Calculated properties

Compound	Symmetry	Case	Theory	Remark	top zone-centre optical mode [cm^-1]	measured
AlSe	-	sheet, +1% biaxial strain in its plane	r2SCAN meta-GGA	without LO-TO splitting	456	-
Pb₃Au₄La	P4/mmm	-	PET-OMAD-S (machine-learned potential)	without LO-TO splitting	145	-
Sr₂GeSe₃	C2/c	-	r2SCAN+rVV10	has imaginary modes; without LO-TO splitting	187	-
antifluorite PtK₂Cl₆	-	-	r2SCAN+rVV10	has imaginary modes; without LO-TO splitting	353	highest zone-centre phonon = 346 cm⁻¹ (cubic, powder, Raman and INS)
C₆H₈N₂O₂	P2₁/c	at 4 GPa	r2SCAN+D3(BJ)	without LO-TO splitting	3212	-
Nb3Ir	Pm-3n	-	PET-OMAD-S (machine-learned potential)	without LO-TO splitting	274	-
VGaS₄	Pnc2	-	r2SCAN meta-GGA	without LO-TO splitting	387	-
MgRu2O8	P1	-	r2SCAN+rVV10	without LO-TO splitting	970	-